cubic BZO / LAK / E_form: -3.6 eV/atom; vs lab value: formation enthalpy -1780 kJ/mol (cubic perovskite, powder, 298.15 K, emf third-law analysis combined with binary oxide data)
Ca2Pd2Al (Fdd2) / DFT (PBEsol) / E_form: -0.7 eV/atom
SrPbMgO2ICl (Cm) / HSE06 hybrid DFT / E_form: -2.0 eV/atom
Zr3Ti3Sn2Ge (P-62m) / r2SCAN meta-GGA / E_form: -0.7 eV/atom
NbSbSe4 (P2/m) / r²SCAN+rVV10 / E_form: -0.6 eV/atom
CsPuMo2O8 (P-3m1) / r²SCAN+U / E_form: -2.4 eV/atom
Co4Mn3Fe (Im-3m) / r²SCAN+rVV10 / E_form: -0.2 eV/atom
Sc10V4O25 (I-4) / r²SCAN+U / E_form: -3.3 eV/atom